Calculated properties

Within DFT-LDA, NbIr3 (Pm-3m) (on the lattice of HfIr3) is found to have a near-Fermi-level density of states (DOS, window half-width ≈ 0.2 eV) of 0.412 states/eV per atom and a Fermi velocity averaged over the Fermi surface of 5.939 10⁵ m/s. Within GGA-PBEsol, ZrW3Al2C2 (P3m1) is found to have a near-Fermi-level density of states (DOS, window half-width ≈ 0.2 eV) of 0.385 states/eV per atom, a GH of 121.1 GPa, a polycrystalline Young's modulus (Hill) of 301.9 GPa, a single-crystal elastic constant C11 of 336.1 GPa, a single-crystal elastic constant C12 of 98.18 GPa and a single-crystal elastic constant C13 of 147.9 GPa. Within DD-r2SCANH with spin-orbit coupling, Y2Pt2O7 (Fd-3m) is found to have a difference between the lowest direct and fundamental band gaps (E_dir − Eg) in DD-r2SCANH of 0.23 eV. Within GGA-PBE, Ti4ON3 (Pm-3m) is found to have a bulk modulus B0 of 265 GPa. Within HSE06 hybrid DFT, NaAsS2 (C2/c) is found to have a calculated lowest direct bandgap of 2.07 eV. When NaAsS2 (P21/c) is measured, the band gap is 2.23 eV. Within our DFT code (r2SCAN), niobium-doped MoS2 with a dopant concentration of 10^19.6 cm⁻³, grown at 600 °C and anion share 0 (remark: in holes, at the solubility limit) is found to have a base-10 logarithm of the doping limit per cm³ of 19.28. Sr2TiPbO6 (I4/m) was studied in LAK (remark: doubtful), where its hole effective mass (harmonic mean over directions) equals 2.367 mₑ. ZnO (F-43m) (+2.4% uniaxial strain along [110]) was studied in GGA-PBEsol, where its isotropic Poisson ratio (VRH) equals 0.374, its polycrystalline longitudinal sound velocity equals 5.843 km/s, its transverse acoustic velocity vT in polycrystalline form equals 2.622 km/s and its Debye temperature from elastic constants equals 386.3 K. Experimentally, unstrained ZnO (P63mc) has a longitudinal speed of sound of 5.96 km/s (Voigt-Reuss-Hill average of measured elastic constants) and a transverse speed of sound of 2.84 km/s (Voigt-Reuss-Hill average of measured elastic constants). Experimentally, unstrained ZnO (wurtzite, P63mc) has a Poisson's ratio of 0.353 (single crystal, 298 K, Hill average from single-crystal constants, ultrasonic pulse) and a Debye temperature of 416 K (extrapolated to 0 K). Within PET-OMAD-S+D3(BJ) (machine-learned potential), HfSnCl8 (P2) (1 + 1 superlattice) is found to have a GH of 7.87 GPa, a polycrystalline Young's modulus (Hill) of 19.72 GPa, a maximum phonon frequency at Γ (simulation cell) of 382.3 1/cm and an isotropic Poisson ratio (VRH) of 0.253. Fe2ZrSi2 (I4/mmm) was studied in GGA-PBEsol, where its near-Fermi-level density of states (DOS, window half-width ≈ 0.2 eV) equals 0.762 states/eV per atom, its GH equals 94.13 GPa, its polycrystalline Young's modulus (Hill) equals 243.8 GPa, its single-crystal elastic constant C11 equals 300.6 GPa, its single-crystal elastic constant C12 equals 133.5 GPa and its single-crystal elastic constant C13 equals 156.2 GPa. Within GGA-PBEsol, InVC2 (P6_3mc) (remark: doubtful) is found to have a static relative permittivity of 32.3. Within r2SCAN meta-GGA, InTeI (Cmc21) is found to have a mh* along the lightest direction of 0.36 mₑ, a highest hole effective mass in any crystal direction of 1.01 mₑ, a hole density-of-states effective mass of 0.79 mₑ, a separation ΔE between the top valence band and the next lower band at the hole band edge of 0.14 eV, a closest approach in energy of the top valence band to the next lower band around the VBM of 0.07 eV and a magnitude of the exchange splitting of the valence band edge of 0.00 eV. Li2Ba (I4_1/amd) was studied in r2SCAN meta-GGA, where its cell volume per atom equals 39.5 Å³/atom. Ba2SbCl (Pnma) (gap: HSE06, wavelength: 589, thickness: 500) was studied in r2SCAN+rVV10 with independent particles and HSE06's gap, where absorption reaches 1 per μm, where its photon energy at which the absorption coefficient reaches 1 μm⁻¹ equals 1.17 eV. Within GGA-PBE, CsBCl4 (F-43m) is found to have a cell volume per atom of 35.5 Å³/atom. Th2SeS2 (C2/m) was studied in r2SCAN meta-GGA, where its net magnetic moment μ equals 0.00 Bohr magnetons per atom. defect chalcopyrite HgGa2Se4 was studied in GW (G₀W₀@PBE), where its calculated minimum direct band gap equals 1.797 eV. Measurements on HgGa2Se4 (I-4) find a smallest direct gap of 1.95 eV (thiogallate, 300 K, optical). beryllium-doped BP with a dopant concentration of 10^19.7 cm⁻³, grown at 1100 °C and anion share 0.2 was studied in VASP (PBEsol), where its log10 of the hole concentration in cm⁻³ equals 19.70, its acceptor depth equals 0.0710 eV, its log₁₀(solubility/cm⁻³) equals 19.73 and its supersaturation (μ − μ_sat) equals -0.0178 eV. Li2PdPt (R-3m) was studied in r2SCAN meta-GGA, where its room-temperature resistivity equals 4.2 μΩ·cm. EuAuSi (P6_3/mmc) was studied in r2SCAN meta-GGA, where its net magnetic moment μ equals 0.00 Bohr magnetons per atom. Within r2SCAN+rVV10, cubic antiperovskite Mg3SbN is found to have a density of 4.26 g/cm³, a decomposition energy (negative if stable) of -57 meV/atom and a cohesive energy Ec of 3.39 eV/atom. Within HSE06 hybrid DFT, LiAu2I3 (Fmmm) is found to have a calculated band gap Eg of 2.21 eV. Within PBEsol+DMFT at 600 K, CrO (I4/mmm) (double counting: following, kelvin: 600) is found to have a relative DMFT spectral weight of the magnetic ions at the poorer gap edge (taken as 0 for no gap or a gap set by a wide band) of 0.0 % and an average long-lived magnetic moment of the Cr atoms from DMFT of 3.8 μB. BiInSe (R-3m) was studied in r2SCAN+rVV10, where its formation energy from the elements equals -0.39 eV/atom. Within GGA-PBE, Ca2MgN2 (I4/mmm) is found to have a cell volume per atom of 17.2 Å³/atom. Within LAK, GaBP2 (P-4m2) (remark: without LO-TO splitting) is found to have a highest optical phonon frequency at Γ of 694 1/cm. Zn2GeO4 (I-42d) was studied in r2SCAN meta-GGA, where its electron effective mass m* equals 0.29 mₑ. Within r2SCAN meta-GGA, Ca3In (Pm-3m) is found to have a maximum on-site magnetic moment of 0.23 μB, a μ0M of 0.07 T and a magnitude of the spin polarization at the Fermi level of 35 %. Bi2Cu8S9 (R-3m) was studied in r2SCAN meta-GGA, where its net magnetic moment μ equals 0.00 Bohr magnetons per atom. FeSi-type CrGe (no spin) was studied in r2SCAN meta-GGA, where its density equals 7.92 g/cm³, its cohesive energy Ec equals 3.47 eV/atom and its density of states at the Fermi level equals 1.10 per eV per atom. Within GGA-PBEsol, GaAl2N3 (I4/mmm) (+1% uniaxial strain along [100]) is found to have a hole effective mass (harmonic mean over directions) of 0.717 mₑ, an elastic strain energy of 1.201 meV/atom and a uniaxial stress (+ tensile, − compressive) of 4.708 GPa. RhThI (P4/nmm) was studied in r2SCAN+rVV10, where its cell volume per atom equals 28.8 Å³/atom.